Simulation summary

At the hybrid DFT (HSE06) level, Bi2ScO4Br [P4/mmm] shows a computed direct band gap of 2.93 eV. At the optB86b-vdW level, CaY2S2F4 [I4mm] shows a density ρ of 4.16 g/cm3. At the hybrid DFT (HSE06) level, TaI2Br3 [Pmmn, orthorhombic] shows a computed band gap of 2.7 eV. At the RPBE level, a 2D sheet of In6TeS5 (remark: doubtful: it includes the strain energy of another functional's geometry) shows an enthalpy of formation of -0.5 eV per atom. At the phonons at Γ and the response to a field (r²SCAN) level, CaAlSiH [P3m1, trigonal] (temperature: 300, bands: hse06, carriers: holes, doping: 19) shows an AMSET input static dielectric constant ε0 of 20.8 and an effective polar-mode energy Epo of 41 meV. According to DFT (r2SCAN), ScB2C2 [Pbam, orthorhombic] has a bulk modulus B of 200 GPa. According to DFT (PBEsol), rock-salt RbI [Fm-3m] (at 2 GPa) has a bulk modulus B of 21 GPa. Experiment gives RbI (Fm-3m) at ambient pressure a bulk modulus of 10.8 GPa (298 K, compressibility). At the SCAN level, HfNiSi [F-43m] shows a volume of 16 Å3/atom. At the HSE06+D3 level, SrInIO6 [P312, trigonal] shows a magnetization M of 0.0 Bohr magnetons per atom. At the r²SCAN+rVV10 level, KCaIBr2 [Cmcm, orthorhombic] (remark: or more) shows a largest principal effective mass of holes of 50 m0. According to r²SCAN+rVV10, LaAuBi2 [P4/nmm, tetragonal] has a ħω_p (largest principal component) of 5.09 eV and an intermediate-to-minimum plasma frequency ratio of 1.9. At the DFT (r2SCAN) level, Sr3(CN2)F4 [Cmmm, orthorhombic] shows a computed direct band gap of 3.30 eV. At the DFT (PBEsol) level, Li8Te3O [Pm-3m] shows a ⟨ε∞⟩ of 5.104, a zero-frequency electronic refractive index (directional average) of 2.259 and a birefringence (ne − no) of 0.000. At the r²SCAN+rVV10 level, SrBi2 [P2_1/m, monoclinic] shows a density ρ of 8.27 g/cm3, a decomposition energy (negative if stable) of -13 meV/atom, a cohesive energy per atom of 3.07 eV per atom and a DOS(EF) of 0.23 per eV per atom. According to B3LYP, MoWSSe3 [P3m1, trigonal] (+3% strain along the [0001] axis, no transverse cell relaxation) has a computed band gap of 1.8 eV. According to r²SCAN+U+rVV10, Co2FeCl6 [Pnnm, orthorhombic] has an enthalpy of formation of -1.1 eV per atom. At the PET-OMAD-S (machine-learned potential) level, cubic perovskite ScRh3B (remark: without LO-TO splitting) shows a maximum zone-center phonon frequency (no LO-TO splitting) of 588 cm⁻¹. According to DFT (r2SCAN), Na2Cu2IrO6 [C2/m, monoclinic] has an enthalpy of formation of -1.1 eV per atom. At the DFT (PBE) level, hcp scandium (NSP calculation) shows an enthalpy of formation of 0.0 eV per atom. According to DFT (PBEsol), rock-salt lutetium monosulfide has an enthalpy of formation of -2.0 eV per atom. In the lab, it shows a formation enthalpy of -416.6 kJ/mol (powder, 298 K, Knudsen effusion mass spectrometry with Gibbs-Duhem integration). At the RPBE+D3 level, a 2D sheet of Bi2Sb2SeSTe4 (remark: doubtful) shows a VBM depth below vacuum of 5.7 eV. According to DFT (r2SCAN), CaMnAs2 [Imm2, orthorhombic] has a largest atomic magnetic moment of 3.83 μ_B, a saturation magnetisation μ_0M_s of 0.00 T and a spin polarization ratio at the Fermi energy (absolute value) of 0.0 %. At the HSE (25% exact exchange in Si, 33% in Ge) defect energies with mass action level, Ga-doped Ge with a doping level of 10^20.33 cm⁻³ and a growth temperature of 900 °C (remark: in holes, at the solubility limit) shows a base-10 logarithm of the doping limit per cm³ of 20.72. At the DFT (PBEsol) level, InScN2 [P-4m2, tetragonal] shows a lowest Γ-point phonon frequency excluding acoustic modes (imaginary reported as negative) of 159.6 cm⁻¹, a ⟨ε∞⟩ of 6.874 and a zero-frequency electronic refractive index (directional average) of 2.622. According to DFT (PBE), a 2D sheet of Hf2Sn2Te3SSe4 has a DOS within ~0.4 eV of EF of 0.290 states/eV per atom and a ΔE_mix vs. isostructural 2D HfSnS2Se2 and 2D HfSnTe2Se2 of 1.731 meV/atom. According to PBE0, B2Te5 [I4/m, tetragonal] has a computed lowest direct bandgap of 2.055 eV. At the DFT (PBEsol) level, LaIr3B2 [P6/mmm, hexagonal] shows a volume of 14 Å3/atom. Experimentally, it has a volume of 13.82 Å³/atom (diffraction). According to DFT (r2SCAN), Ti3InN [Cmcm] has an enthalpy of formation of -1.0 eV per atom. According to DFT (LDA), InGa2AlSe6 [R3, rhombohedral] (remark: doubtful: the k-mesh, or the interpolation on it, may be too coarse) has a DOS within ~0.2 eV of EF of 0.012 states/eV per atom. According to PET-OMat-S (machine-learned potential), Ti2InN [P6_3/mmc, hexagonal] has an enthalpy of formation of -1.1 eV per atom. At the DFT (PBE) level, a neutral sulfur-on-molybdenum antisite defect in a sheet of molybdenum(IV) sulfide (with +1.5% equibiaxial in-plane strain applied to a 36-atom cell) shows a conduction band minimum below the vacuum level of 5.0 eV. At the r²SCAN+D4 level, CuHS [Pca2_1, orthorhombic] shows a volume of 15 Å3/atom.